Simulation summary

jeppeite (potassium hexatitanate), at the r2SCAN geometry / an optimally tuned hybrid / theoretical Eg: 4.81 eV; vs experimental value: band gap = 3.5 eV (powder)
triclinic MoDyO₄Br [P-1, #2] / HSE (remark: 4f levels left out) / theoretical Eg: 2.93 eV
rhombohedral Mg₃HgS₃Se [R3m, #160] / PET-OMAD-S (machine-learned potential) / volume: 24.1 Å³/atom
cubic RhCoZrSc [F-43m, #216] / r²SCAN / saturation magnetisation μ_0M_s: 0.18 T / spin polarization ratio at the Fermi level: 72 %
TiPdNiAl [F-43m] / r²SCAN / lowest zone-center optical phonon frequency (negative if imaginary): 86.13 cm-1
rhombohedral GaPd₆Sc₂ [R-3m, #166] / r²SCAN / avg. Im ε_inter for λ from 800 to 2500 nm: 24
LaIrC [P42/mmc] / r²SCAN / real relative permittivity (n² − k²) at 633 nm: -0.85 / imaginary part of the dielectric constant at a wavelength of 633 nm: 12
triclinic C₂H₁₂F₆N₂O₆P₂U₂ [P-1, #2] / r2SCAN+rVV10 / zz component of the P electric-field-gradient tensor in its principal axis system: -1.87 ×10²¹ V/m² / EFG asymmetry parameter η at the P site: 0.17
trigonal Re₂S₂SeTe [P3m1, #156] / rVV10 / lowest zone-center optical phonon frequency (negative if imaginary): 19.18 cm-1
monoclinic Ag₅LaBa₂O₆ [C2/m, #12] / r²SCAN / volume: 17.0 Å³/atom
FeNi5Al2 [I4/mmm] / PET-OMat-S (machine-learned potential) (remark: without LO-TO splitting) / highest phonon wavenumber at q = 0 (without LO–TO splitting): 364 cm-1
monoclinic BaZn₂As₂O₈ [P2₁/c, #14], self-trapped hole (STH) / r²SCAN / energy gain of the trapped state over the delocalized state: 0.83 eV / trap level above the valence band edge: 2.07 eV / lattice distortion energy: 1.24 eV
rhombohedral SrCoSe₂O₈ [R-3, #148], (10-14) face, outermost layer O, subsurface O and O, from the bulk band edges / r2SCAN+U / CBM depth below vacuum: 4.17 eV
Cu6GeSi [P4/mmm] / r²SCAN / unscreened free-electron (Drude) plasma energy: 8.05 eV / lowest unscreened intraband plasma energy over electric-field directions: 7.95 eV / energy of the lowest-lying plasmon: 17.77 eV / plasmonic figure of merit −ε′/ε″ at 633 nm: 2.8 / percentage of solar radiation absorbed by an opaque slab: 23 % / luminous transmittance T_lum for a 10 nm thin film: 45 %
tetragonal BiZnTa [I4/mmm, #139] / r²SCAN / calculated density: 12.10 g/cm³ / average nearest-neighbour interatomic distance: 2.853 Å / unit-cell edge length a: 4.196 Å / c: 14.19 Å / ⟨d⟩ from the Ta site to its 12 NNs: 2.944 Å
In3BiTe [P21/m] / r2SCAN+rVV10 / dip position in the reflection spectrum: 450 nm / R_min at the reflectivity dip: 57 %
orthorhombic CdZn₃Cu₂Ru₂ [Fmmm, #69], biaxial ε∥ = +2%, (001) plane / SevenNet-0 (machine-learned potential) / total energy per atom referenced to zero strain: 4.848 meV per atom / direction-averaged in-plane stress σip (positive for tension): 2.600 GPa
triclinic Cr₂CoRbO₈ [P-1, #2] / r2SCAN+U / electron band mass: 3.60 mₑ
InN(10-10) deposited on K₂PtS₂(011) / r2SCAN+rVV10 / interface separation energy: 1.17 J m-2 / minimum interfacial distance: 2.62 Å / interface dipole Δ: 2.38 eV
tetragonal silver hexafluorotantalate [P4₂/mcm, #132], conduction-band electrons / HSE06+SOC (remark: The electrons are so heavy that they may hop rather than move in bands, which the calculation assumes) / Seebeck coefficient (1e+18 cm⁻³ doping, 900 K): -840 uV/K / Seebeck coefficient (1e+19 cm⁻³ doping, 900 K): -642 uV/K / Seebeck coefficient (1e+20 cm⁻³ doping, 900 K): -444 uV/K / Seebeck coefficient (1e+21 cm⁻³ doping, 900 K): -247 uV/K
tetragonal UAg₂O₄ [I4/mmm, #139] / BLYP / theoretical smallest valence-to-conduction band gap at the same k-point: 1.506 eV
NbCoTe₂ in bilayer form / r2SCAN+rVV10 (remark: this method failed a lab check: work of separation) / separation work: 0.370 J m-2
HfZr2Al [P4/mmm] / r²SCAN / imaginary part of the interband dielectric function at 3 eV: 14 / imaginary part of the interband dielectric function at 5 eV: 6.2
triclinic C₁₀H₁₂O₂ [P-1, #2] / HSE / theoretical Eg: 6.39 eV
stannite ZnAg₂GeS₄ / r2SCAN+rVV10 / ΔEf: -0.44 eV/atom; vs experimental value: ZnAg2GeS4 (phase not stated): formation enthalpy = -448.9 kJ/mol (298.15 K, from equilibrium with GeS, Ge and ZnS, extrapolated from about 500 K, EMF of galvanic cells)
triclinic C₂₆H₃₄Ag₂N₁₀O₆ [P-1, #2] / r2SCAN+rVV10 / shear elastic modulus: 7.5 GPa / Young's modulus: 19.8 GPa / Poisson's ratio ν: 0.32 / calculated density: 1.90 g/cm³ / hydrostatic bulk modulus: 14.0 GPa / elastic anisotropy index Aᵁ: 6.4
cubic RuCoHfSc [F-43m, #216] / r²SCAN / bulk modulus: 156 GPa
Fe₇₁B₂₉ metallic glass (at.%) / r²SCAN (remark: a learned potential made the glass) / mass density (ρ): 7.178 g/cm³ / mean coordination: 12.055 / mean bond length ⟨d⟩: 2.414 Å / ΔE_form: -0.023 eV/atom
PtSn₂ on top of Si(111) / r2SCAN with HSE06 band edges (remark: this method failed its lab check) / ΦBn: 0.83 eV / ΦBp: 0.28 eV
cubic Mo₃Nb [Fm-3m, #225] / r²SCAN (remark: without LO-TO splitting) / highest phonon wavenumber at q = 0 (without LO–TO splitting): 249 cm-1
orthorhombic Tb₂GeH₃ [Cmcm, #63] / r²SCAN / phonon-limited resistivity at room temperature along the most conductive direction (r2SCAN): 18.69 μΩ·cm / ratio of the largest to the smallest principal resistivity calculated with r2SCAN: 7.31 / phonon contribution to the resistivity at 77 K (Ziman formula, r2SCAN meta-GGA): 5.84 μΩ·cm / temperature coefficient of resistivity (TCR) due to electron-phonon scattering at room temperature: 0.408 % per K / Drude momentum relaxation time at room temperature calculated with r²SCAN: 11.6 fs / unscreened plasma frequency ωp from the r²SCAN functional: 3.41 eV
orthorhombic germanium(II) sulfide [Pnma, #62], applied [100]–[010] shear of +3.6% / HSE / theoretical smallest valence-to-conduction band gap at the same k-point: 1.711 eV; vs experimental value: unstrained GeS (Pnma): smallest direct gap = 1.6 eV (single crystal, room-temperature absorption)